## Rb3PrAc2S6 (C2/m)
DFT-HSE06 results
remark: 4f levels left out
calculated lowest direct bandgap: 3.59 eV
calculated Eg (with SOC): 3.44 eV
calculated lowest direct bandgap including spin-orbit interaction: 3.54 eV

## MgHf3Rh4 (R-3m)
DFT-r2SCAN results
average Mg Bader charge: 1.58 e
average Hf Bader charge: 1.67 e
average Rh Bader charge: -1.65 e

## DyBi2O4I (P4/mmm), Eu_Bi center
r2SCAN with HSE06 band edges results
remark: further charges may be stable
N_unpaired (q = 0): 6
N_unpaired (q = -1): 7

## CaIrBi2 (P4/nmm)
r2SCAN+rVV10 results
ρλ along the worst axis: 53.2 ×10⁻¹⁶ Ω m²

## CuCd2InS4 (Cm)
HSE12 results
calculated bandgap: 1.50 eV

## NbO2 (P21/c)
DFT-r2SCAN results
average atomic basin volume of oxygen from Bader analysis: 12.5 Å³

## arsenic(III) selenide (As2Se3) (C2/m), Sn_As center, 4i, frac. coords. 0.3 0 0.86, growth conditions minimizing the defect's E_form
r2SCAN+rVV10 with HSE06 band edges results
remark: further charges may be stable
formation energy (charge +1, Fermi level at VBM): -0.17 eV

## carborundum (SiC), vacancy-assisted diffusion of substitutional P on Si sites, 3C, +1 charge state
RPA+ on r2SCAN's orbitals results
remark: In r2SCAN the search met a form with two or more host atoms on other elements' sites, 3.4 eV under the path's top; The program warned of excitonic_instability at the lowest form or on the highest hop, so an electronic state may not be the lowest; At the highest saddle the closed shell isn't the lowest electronic state; If the spin changes on the way, to 2 unpaired electrons, the barrier in r2SCAN could be as low as 5.68 eV; If the spin changes on the way, to 2 unpaired electrons, the barrier in HSE06 could be as low as 6.40 eV; r2SCAN's gap at that k-point is only 0.21 eV in one structure, and the RPA is unsure at small gaps; this method missed its lab check
Em (3D): 6.57 eV

## (100)-oriented NiPtSe4 surface (P2/m), Se termination above Se and NiPt
r2SCAN+rVV10 results
surface energy σ: 0.25 J m-2

## monoclinic CaSi2O5
DFT-r2SCAN results
formation enthalpy: -3.12 eV per atom
expt.: CaSi2O5 (P-1): formation enthalpy = -2483 kJ/mol (by high-temperature oxide melt calorimetry)

## fergusonite LuNbO4 (C2/c), interstitial Lu
r2SCAN with HSE06 band edges results
FWHM at room temperature of the luminescence from hole capture by a centre of charge +2: 0.47 eV

## MgIn2GeO6 (R3)
DFT-r2SCAN results
remark: signs depend on the cell's orientation
nonlinear optical coefficient d33: -1.93 pm/V
nonlinear optical coefficient d11: 0.91 pm/V
nonlinear optical coefficient d22: 0.53 pm/V
nonlinear optical coefficient d31: 0.14 pm/V